DFT results

PET-OMat-S (machine-learned potential) run on sodium chloride (NaCl), P = 4 GPa finished: atomic volume = 20.3 Å³ per atom; vs expt.: NaCl (Fm-3m) at ambient pressure: volume = 22.42 Å³/atom (295 K, diffraction)
r²SCAN run on V4AlGeC2 [P-6m2] finished: atomic volume = 11.8 Å³ per atom
r²SCAN run on W2RuCu [I4/mmm] finished: atomic volume = 14.2 Å³ per atom
GGA-PBEsol run on Mo2NH [R-3m] finished: atomic volume = 9.1 Å³ per atom
r²SCAN run on CrRuO4 [I41md] finished: atomic volume = 10.2 Å³ per atom
r2SCAN+rVV10 run on RbRu(CN)3 [Fm-3m] finished: atomic volume = 17.3 Å³ per atom
GGA-PBEsol run on CaY5P4 [P-3m1] finished: atomic volume = 25.6 Å³ per atom
r²SCAN run on Zr5Si3 [I4/mcm] finished: atomic volume = 19.1 Å³ per atom; vs expt.: Zr5Si3 (P63/mcm): volume = 18.71 Å³/atom (diffraction)
HSE run on RaBe2N2 [I4/mcm] finished: atomic volume = 14.1 Å³ per atom
r²SCAN run on pyrochlore PbReO3 finished: atomic volume = 14.1 Å³ per atom
SevenNet-l3i5 (machine-learned potential) run on ZrVC [R3m] finished: atomic volume = 14.0 Å³ per atom
GGA-PBEsol run on LiZnN [F-43m], -1.5% biaxial strain in the (111) plane finished: atomic volume = 9.4 Å³ per atom; vs expt.: unstrained LiZnN (F-43m): volume = 9.67 Å³/atom (diffraction)
DFT-LDA run on rutile ruthenium dioxide, +0.75% uniaxial deformation along [110] finished: atomic volume = 10.1 Å³ per atom; vs expt.: unstrained RuO2 (P42/mnm): volume = 10.45 Å³/atom (diffraction)
PET-OMat-S (machine-learned potential) run on Cd2TeS [P-4m2] finished: atomic volume = 31.0 Å³ per atom
r2SCAN+D3(BJ) run on rock salt lithium chloride [Fm-3m] finished: atomic volume = 16.3 Å³ per atom; vs expt.: volume = 17.00 Å³/atom (diffraction)
SevenNet-0 (machine-learned potential) run on In [I4/mmm] (remark: doubtful) finished: atomic volume = 27.7 Å³ per atom; vs expt.: volume = 25.49 Å³/atom (diffraction)